SeO2 (P42/mbc): theory against experiment

Lattice constant c. Calculations give 5.31 Å with BLYP, 5.15 Å with optB88-vdW, 5.312 Å with revPBE, 5.076 Å with PBE0, 5.066 Å with r²SCANh, 5.078 Å with PBEsol, 5.151 Å with revPBE+D3, 5.073 Å with r²SCAN+D3, 5.336 Å with RPBE, 5.208 Å with PBE, 5.092 Å with r2SCAN, 5.08 Å with HSE06, 5.257 Å with BEEF-vdW and 4.99 Å with LDA. In the lab it is 5.051 Å (tetragonal) and 5.08 Å (selenolite, 299 K, X-ray diffraction).

Density. Calculations give 4.27 g/cm³ with HSE06+D3, 4.24 g/cm³ with r²SCAN+rVV10, 4.05 g/cm³ with r2SCAN and 4.189 g/cm³ with r²SCAN+D3(BJ). Experiment gives 4.161 g/cm³ (selenolite, tetragonal, 299 K, X-ray diffraction) and 4.16 g/cm³ (selenolite, calculated from X-ray cell).

Volume. Calculations give 15.6 Å³/atom with PBE0, 14.72 Å³/atom with optB86b-vdW, 15.63 Å³/atom with HSE06, 15.15 Å³/atom with PBE+D3, 14.65 Å³/atom with r²SCAN+D4, 19.66 Å³/atom with revPBE, 18.38 Å³/atom with BLYP, 16.75 Å³/atom with PBE, 14.77 Å³/atom with PBEsol, 15.17 Å³/atom with r2SCAN, 13.54 Å³/atom with LDA, 14.69 Å³/atom with SevenNet-0+D3(BJ) (machine-learned potential), 14.42 Å³/atom with HSEsol and 14.58 Å³/atom with vdW-DF3-opt2. In the lab it is 14.58 Å³/atom (139 K, diffraction), 14.75 Å³/atom (286 K, diffraction) and 14.65 Å³/atom (173 K, diffraction).

Lattice constant a. Calculations give 8.329 Å with r²SCAN+D3, 8.068 Å with LDA, 9.113 Å with BLYP, 9.424 Å with revPBE, 8.353 Å with PBEsol, 8.441 Å with r2SCAN, 8.332 Å with rev-vdW-DF2, 8.395 Å with revPBE+D3, 8.289 Å with r²SCAN+D3(BJ), 8.587 Å with PBE0, 8.643 Å with vdW-DF2, 8.782 Å with PBE, 8.593 Å with HSE06 and 8.388 Å with SCAN. In the lab it is 8.362 Å (286 K, diffraction), 8.37 Å (C47 type), 8.35 Å (tetragonal) and 8.353 Å (tetragonal).

Heat capacity at 300 K. Calculations give 57.9 J/(K mol SeO2) with r²SCAN+rVV10, quasi-harmonic to first order, at constant pressure, with the electrons' part, if any. In the lab it is 58 J/(mol K) (heat capacity).

Formation energy. Calculations give -0.683 eV/atom with PBE, -0.62 eV/atom with HSE06, -0.78 eV/atom with optB88-vdW, -0.731 eV/atom with r²SCAN+D3, -0.694 eV/atom with HSEsol, -0.728 eV/atom with vdW-DF-cx, -0.705 eV/atom with r2SCAN, -0.754 eV/atom with PBEsol, -0.61 eV/atom with B3LYP, -0.623 eV/atom with PBE0, -0.69 eV/atom with PET-OMATPES (a learned potential that was trained on r²SCAN), at its own relaxed structure and not DFT's, -0.949 eV/atom with LDA, -0.559 eV/atom with RPBE and -0.75 eV/atom with RPA, on the r²SCAN+rVV10 structure. In the lab it is -225.1 kJ/mol, or -0.77767 eV/atom (formation enthalpy, 298 K) and -53.9 kcal/mol, or -0.7791 eV/atom (formation enthalpy, crystalline, rotating bomb calorimetry).